Simulation summary

Task: estimate the r2SCAN+rVV10 result for C2H8Br2N2Zn (space group Ima2).
Answer: electron effective mass 0.95 electron masses

Q: What does GGA-PBEsol give for BaLa2ZnO5 (space group I4/mcm)?
A: The theoretical band gap is 3.05 eV.
Experimentally, BaLa2ZnO5 (I4/mcm) has an optical gap of 4.7 eV (roughly, from a Tauc plot for an indirect gap, at an unstated temperature, by diffuse reflectance, on a powder).

Task: estimate the r²SCAN result for the (21-30) surface of Li8SiO6 (space group P63cm) (ending in LiO (out of Li2O) over LiO (out of Li2O), Li (out of Li2O), Li3O3, Li (out of Li2O) and Li, from the bulk band edges).
Answer: surface ionization energy 5.23 eV

Q: What does r²SCAN give for SrIrAlSi2 (space group I-4m2)?
A: The unscreened plasma energy of free electrons is 3.89 eV, the least unscreened plasma energy over polarisations is 2.72 eV, the lowest plasmon is 16.15 eV, the sunlight absorbed by an opaque piece is 49 %, the daylight through a 10 nm film is 27 % and the width of hyperbolic range is 0.00 eV.

Task: estimate the r2SCAN with spin–orbit coupling result for electrons in the conduction band of BaBi2Se4 (space group Cmcm) (remark: The undoped crystal's own electrons and holes change the coefficient by 10 μV/K or more up to 10¹⁸ per cm³ at 600 K and up to 10¹⁹ at 900 K, and the second set's often at heavier doping and lower temperature too. Those values hang on the gap, and on giving electrons and holes the same relaxation time. r2SCAN usually makes a gap too narrow. HSE06 gives these bands a gap of 0.38 eV).
Answer: highest power factor over relaxation time (300 K) 2.0 ×10¹⁰ W/(m K² s), highest power factor over relaxation time (600 K) 6.5 ×10¹⁰ W/(m K² s) and highest power factor over relaxation time (900 K) 12 ×10¹⁰ W/(m K² s)

Task: estimate the r²SCAN result for Ca3MgSn2 (space group Ibam).
Answer: rms displacement along one axis at 0 K (Ca) 0.058 Å, rms displacement along one axis at 0 K (Mg) 0.064 Å and rms displacement along one axis at 0 K (Sn) 0.042 Å

Q: What does r2SCAN+rVV10 with HSE06 band edges give for trigonal PtSe2(0001) on a X1-La2SiO5(10-1) substrate (remark: this method failed a lab check: a barrier's change between two metals on one substrate)?
A: The electron barrier is 4.09 eV and the hole barrier is 2.15 eV.

Q: What does r2SCAN+U give for Mn2P3O10 (space group P-1)?
A: The effective density of valence states at 300 K is 2.9e+20 per cm³, the distance to the next valence band of its spin is 0.09 eV and the distance to the valence top of the other spin is 1.18 eV.

Q: What does r²SCAN give for MnPt6Zn5 (space group Cmmm)?
A: The plasma frequency is 5.16 eV, the rms Fermi velocity is 7.89 ×10⁵ m/s, the resistivity times mean free path is 15.5 ×10⁻¹⁶ Ω m², the lowest plasma frequency is 4.03 eV, the highest plasma frequency is 6.50 eV and the resistivity times mean free path along best axis is 10.3 ×10⁻¹⁶ Ω m².

Task: estimate the r2SCAN+rVV10 result for K2BaCdBiSb (space group Pmc21).
Answer: energy above hull 0.0 meV/atom, cohesive energy 2.55 eV/atom, density 5.06 g/cm³ and formation energy with spin-orbit coupling -0.753 eV/atom

Task: estimate the r2SCAN+rVV10 result for C5H6N2O4 (space group C2/c).
Answer: energy above hull 679 meV/atom, cohesive energy 4.38 eV/atom and density 1.70 g/cm³

Q: What does r²SCAN give for GaSb3(PO4)6 (space group R3)?
A: The energy above hull is 0.0 meV/atom, the cohesive energy is 5.00 eV/atom, the density is 3.79 g/cm³ and the formation energy with spin-orbit coupling is -2.084 eV/atom.

Q: What does r²SCAN give for Ti4SiN3 (space group P63/mmc)?
A: The theoretical band gap is 0.00 eV.

Task: estimate the r²SCAN result for Cs2SrCdAs2 (space group P-4m2).
Answer: bulk modulus 22 GPa

Task: estimate the r2SCAN+U result for Rb3La3PuO8 (space group R-3m).
Answer: magnetisation 0.15 T

Q: What does r²SCAN give for LiBO2 (lithium metaborate) (space group I-42d) (temperature: 300)?
A: The lattice thermal conductivity in its best direction at 300 K by the Boltzmann equation in r2SCAN is 37.82 W/(m K), the mean lattice thermal conductivity with one isotope of each element at 300 K by the Boltzmann equation in r2SCAN is 36.46 W/(m K), the share of the heat-carrying phonons' scattering that is by four-phonon collisions at 300 K by the Boltzmann equation in r2SCAN is 4.0 %, the free path beyond which half of the heat is carried at 300 K by the Boltzmann equation in r2SCAN is 72.1 nm, the lattice thermal conductivity along a at 300 K by the Boltzmann equation in r2SCAN is 33.99 W/(m K) and the lattice thermal conductivity along b at 300 K by the Boltzmann equation in r2SCAN is 33.99 W/(m K).

Task: estimate the PBEsol+D3(BJ) result for Sn4S5Te3 (space group P3m1) (+2% strain along the [1-100] axis, no transverse cell relaxation).
Answer: density of states within about 0.4 eV of the Fermi level 0.272 states/eV per atom

Q: What does r2SCAN+rVV10 with HSE06 band edges give for a Cr-on-Sn substitution in BaAu2SnS4 (space group C2221) (under the most favorable growth conditions for the defect) (remark: further charges may be stable)?
A: The formation energy with Fermi level at valence band top (charge 0) is 1.28 eV, the formation energy with Fermi level at valence band top (charge -1) is 2.06 eV and the formation energy with Fermi level at valence band top (charge -2) is 3.65 eV.

Q: What does r²SCAN give for Ni2GaSeS2 (space group P1)?
A: The electron effective mass is 2.90 electron masses.

Task: estimate the GGA-PBEsol result for MgZn3S2Se2 (space group R3m) (uniaxial strain ∥ [0001]: -1%).
Answer: volume 21.5 Å³ per atom

Task: estimate the GGA-PBEsol result for Ca4As2BrI (space group R-3m) (on the lattice of Sr4As2BrI) (remark: without LO-TO splitting).
Answer: highest zone-center phonon 205 cm⁻¹

Q: What does r²SCAN give for the Y2Zn3Ge(001) surface (space group Fmmm) (terminated by a half layer of Y over ZnGe)?
A: The work function is 2.98 eV.

Q: What does r2SCAN+U give for the (001) surface of CaCrP2O7 (space group P-1) (ending in CaO over O)?
A: The moment within spheres of topmost atoms (Cr) is 3.12 μB.

Task: estimate the r2SCAN with spin–orbit coupling result for electrons in the conduction band of Nb2FePtSn2 (space group I-42d) (remark: The undoped crystal's own electrons and holes change the coefficient by 10 μV/K or more up to 10¹⁸ per cm³ at 600 K and up to 10¹⁹ at 900 K, and the second set's often at heavier doping and lower temperature too. Those values hang on the gap, and on giving electrons and holes the same relaxation time. HSE06 gives these bands a gap of 1.08 eV).
Answer: Seebeck coefficient at 300 K (doping 1e+18 per cm³) -458 μV/K, Seebeck coefficient at 300 K (doping 1e+19 per cm³) -264 μV/K, Seebeck coefficient at 300 K (doping 1e+20 per cm³) -102 μV/K and Seebeck coefficient at 300 K (doping 1e+21 per cm³) -21 μV/K

Q: What does r2SCAN+rVV10 and r2SCAN give for K2SnSe3 (space group P-1)?
A: The strongest infrared line is 227 cm-1, the strongest infrared line's intensity is 143 km/mol, the total infrared intensity is 728 km/mol and the highest polar longitudinal frequency is 286 cm-1.

Q: What does r2SCAN+SOC give for a Cd-on-Mg substitution in MgHfZn2 (space group Fm-3m) (1 out of 8)?
A: The density of states within about 0.4 eV of the Fermi level is 0.308 states/eV per atom.

Task: estimate the r2SCAN+U shifted to the HSE06 gap result for TlMnMoF6 (space group P-31c).
Answer: refractive index at long wavelengths 1.60, electronic permittivity 2.57, refractive index at 589 nm 1.63, birefringence at long wavelengths 0.015, birefringence at 589 nm 0.016 and Abbe number 35

Task: estimate the PET-OMat-S (machine-learned potential) result for IrRuSi2 (space group Pmn21).
Answer: formation energy -0.64 eV per atom

Q: What does GAM give for Cs2Ba2BiSb (space group P-4m2)?
A: The volume is 58.6 Å³ per atom.

Q: What does PBEsol, on the structure from r2SCAN give for lanthanum hafnium oxide pyrochlore?
A: The electronic permittivity in PBEsol is 4.69.

Q: What does DFT-LDA give for Cu3Co4Ni5 (space group Pmm2) (under an applied pressure of 20 GPa)?
A: The magnetic moment is 0.74 μB per atom.

Q: What does GW (G0W0@r2SCAN) give for VS (vanadium(II) sulfide) (space group Cmcm)?
A: The theoretical least direct gap is 1.57 eV, the theoretical band gap with spin-orbit coupling is 1.54 eV, the quasiparticle weight at valence top is 0.67 and the quasiparticle weight at conduction bottom is 0.69.